1. Mg14SiZn (space group No. 38): r²SCAN avg. Bader charge (Zn) -2.79 e, avg. Bader charge (Si) -3.03 e
2. wurtzite GaP (space group No. 186), P vacancy: r2SCAN with HSE06 band edges (remark: further charges may be stable) E_ZPL (electron capture, initial charge +1) 1.10 eV, reorganization energy for electron capture by the q = +1 defect 0.33 eV, average phonon energy ⟨ħω⟩ for electron trapping at a defect of charge +1 19 meV, Huang–Rhys factor S (lower bound, electron capture, q = +1) 17.8, classical electron capture barrier for charge state +1 0.44 eV, free-to-bound emission peak (radiative electron capture, initial q = +1) 0.76 eV
3. Li2CaNiH8 (space group P-3m1): r2SCAN + spin-orbit coupling spin splitting of the valence band 0.00 meV, valence-band spin-splitting coefficient α 0.00 eV Å, conduction-band spin splitting 0.00 meV, spin-splitting coefficient α for conduction electrons 0.00 eV Å
4. Ca4H3F5 (space group P-43m): HSE06+BSE exciton binding energy (lowest direct state) 2.084 eV, photon energy of the first optically allowed exciton resonance 4.726 eV, strong-absorption onset (α = 10 μm⁻¹) 4.517 eV, R at 589 nm 7.033 %, RI at 589 nm 1.722
5. BaPtAl2 (space group R3m), neutral Ba vacancy, 32-atom cell: GGA-PBEsol DOS near E_F (about ±0.4 eV) 0.582 states/eV per atom
6. Cr5V3 (space group No. 123): AM05 formation energy -0.08 eV per atom
7. hexagonal FeGe, under uniaxial strain of +2.4% in the [11-20] direction: PBEsol+SOC DOS near E_F (about ±0.2 eV) 0.858 states/eV per atom, largest local magnetic moment (spin contribution) 1.495 Bohr magnetons, max. abs. orbital moment on a single atom 0.048 Bohr magnetons [experiment: unstrained FeGe (B35-type hexagonal kagome (CoSn type), P6/mmm): ordered moment = 1.5 μB (single crystal, for Fe, neutron scattering)]
8. CsIr3Rb2S6 (space group No. 8), -2% equibiaxial strain in (001): r²SCAN E_strained − E_unstrained 10.59 meV atom⁻¹, average of the two in-plane principal stresses (tension taken as positive) -3.990 GPa